Computed values

According to r2SCAN+rVV10, the tetragonal PrSF(001)/tetragonal NdSF(001) interface has a work of separation W_sep of 1.48 J/m^2, a minimum distance across the interface d_min of 2.93 angstrom and an interface dipole potential of -0.112 eV.
According to r2SCAN with HSE06 band edges, the Sb_{Al} defect in Al₂BaSb₂O₇ (R32, no. 155) (remark: further charges may be stable) has a spectral width of the emission at T = 300 K (e⁻ capture, initial q = +1) of 0.68 eV.
At the r2SCAN meta-GGA level, Al₂AuPd₃ (P2₁/m, no. 11) shows an interband contribution to ε2 at 0.5 eV of 66, an interband contribution to ε2 at 0.75 eV of 48, an interband contribution to ε2 at 1 eV of 53, an interband contribution to ε2 at 1.25 eV of 39, an interband contribution to ε2 at 1.5 eV of 27 and an interband contribution to ε2 at 2 eV of 12.
At the r2SCAN meta-GGA level, GaPO4 (R-3) shows a bulk modulus B of 26.9 GPa.
At the r2SCAN+rVV10 level, Hf₂Te₅ (P2₁/m, no. 11) shows an E_form of -0.8 eV per atom.
At the GLLB-SC level, Zn₂SnCdTe₄ (I-4, no. 82) (-0.75% (001) biaxial strain) shows a computed VBM–CBM gap of 0.7 eV.
According to r2SCAN meta-GGA, NbInMg₂N₄ (Pmn2₁, no. 31) has a computed nonpolar reference bandgap of 2.03 eV.
At the HISS level, Fe4ZnGa3 (R-3m) (-2.4% uniaxial strain along [1-100]) shows a N(E) within ~0.2 eV of EF of 0.200 states/eV per atom, a near-EF spin polarization of -19.32 % and a highest spin moment of any atom of 2.741 μ_B.
At the r2SCAN meta-GGA level, Mg₂GaO₅B (Pbam, no. 55) (300 K) shows a lattice component of thermal conductivity (κl) of 12 W m⁻¹ K⁻¹, a lattice contribution to thermal conductivity in the isotopically pure limit of 12 W m⁻¹ K⁻¹, a lattice contribution to the thermal conductivity with 100 nm grains of 8.2 W m⁻¹ K⁻¹, a lattice thermal diffusivity of 4.0 mm²/s, a volumetric specific heat at constant volume of 2.95 MJ/(m³ K) and a heat-capacity-weighted anharmonic linewidth (% of frequency) of 1.4.
According to GW (G0W0 from r2SCAN), NbFeF₆ (P-1, no. 2) has a VBM splitting between the two spin channels of 2.55 eV, a CBM splitting between the two spin channels of 0.59 eV, a VBM quasiparticle weight Z of 0.51 and a quasiparticle weight at the conduction band minimum of 0.63.
According to r2SCAN+rVV10, Ag₄BaTe₃ (P4/mmm, no. 123) has a 4d orbital population per Ag atom (occupied states) of 9.9, a mean energy of the filled silver 4d states measured from the valence band edge of -4.37 eV, a 5p orbital population per Ba atom (occupied states) of 6.0, a mean energy of the filled barium 5p states measured from the valence band edge of -14.19 eV, a 5s orbital population per Te atom (occupied states) of 1.8 and a mean energy of the filled tellurium 5s states measured from the valence band edge of -11.50 eV.
At the r2SCAN meta-GGA level, Ga₅MoSc₂ (I4mm, no. 107) shows a free-carrier plasma energy without interband screening of 3.07 eV, a minimum unscreened ħω_p over polarizations of 2.88 eV, a lowest plasmon excitation energy of 15.25 eV, a solar absorptance at zero transmittance of 44 %, a visible transmittance T_vis at a film thickness of 10 nm of 18 % and a hyperbolic bandwidth of 0.00 eV.
According to r2SCAN meta-GGA, KCeCu2P2 (P-3m1) has a 450 nm reflectance of 34 %, a 550 nm reflectance of 37 %, a 633 nm reflectance of 40 % and a 650 nm reflectance of 40 %.
At the HSE06 hybrid DFT level, 4H-GaSe shows a computed VBM–CBM gap of 1.9 eV. Measurements on GaSe (P63mc) find a band gap of 3.0 eV (film, 2 layers, 77 K, scanning tunnelling spectroscopy).
According to r2SCAN meta-GGA, Zn₁₁NiSc (C2/m, no. 12) has a volume-normalised absorption cross-section of a small spherical particle in water over 400–700 nm of 11 μm²/μm³ and a volume-normalised absorption cross-section of a small spherical particle in water over 700–1350 nm of 4.7 μm²/μm³.
According to r2SCAN+rVV10, Pnma ZrPtGe(100) on I4/mmm Gd2BiO2(001) has a work of separation W_sep of 3.33 J/m^2, a minimum distance across the interface d_min of 2.76 angstrom and a contact potential difference V_CPD of -1.46 eV.
At the r2SCAN meta-GGA level, PbInScCl₆ (P312, no. 149) shows an electron effective mass m* of 3.63 mₑ.
At the r2SCAN+SOC level, CuNi₈Fe₂ (C2/m, no. 12) shows a μ₀M_spin of 1.11 T.
At the r2SCAN+rVV10 and r2SCAN level, SnSr₄S₅ (I4, no. 79) (remark: signs depend on the cell's orientation) shows an e14 of 0.12 C/m2, an e15 of -0.10 C/m2, an e31 of -0.04 C/m2 and an e33 of -0.18 C/m2.
At the r2SCAN meta-GGA level, K2Ni2NpS4 (C2/m) shows a convex hull distance ΔE_hull of 22 meV atom⁻¹, a cohesive energy per atom of 4.31 eV per atom, a density of 4.74 g/cm^3 and a formation energy with SOC of -1.286 eV per atom.
According to r2SCAN meta-GGA, Chevrel-phase Mo₆AgSe₈ has a real part of the dielectric function at 633 nm of 16 and an absorptive part ε2 of the complex permittivity for 633 nm light of 10.
At the r2SCAN+U+rVV10 shifted to the HSE06 gap level, MnSr₂Cl₆ (P2₁/c, no. 14) shows an optical absorption edge at 1 μm⁻¹ (direct transitions only) of 5.59 eV, a computed blueshift of the absorption onset from the bandgap of 0.38 eV, an optical absorption edge at 10 μm⁻¹ (direct transitions only) of 6.74 eV, a coefficient of direct absorption for 589 nm light of 0.00 per μm and an ideal solar cell efficiency η (thickness L = 0.5 μm, direct absorption) of 0.0 %.
At the r2SCAN meta-GGA level, PuThBa₂O₆ (I4/m, no. 87) shows a first-neighbor distance r(Pu–O) of 2.22 angstrom, a first-neighbor distance r(Th–O) of 2.29 angstrom and a first-neighbor distance r(Ba–O) of 2.80 angstrom.
At the r2SCAN+U level, ZrMnO₃ (R3c, no. 161) (600 K) shows a median mean free path of heat carriers of 18 nm, a median speed of heat-carrying phonons of 3.4 km/s and a median relaxation time of heat-carrying phonons of 4.6 ps.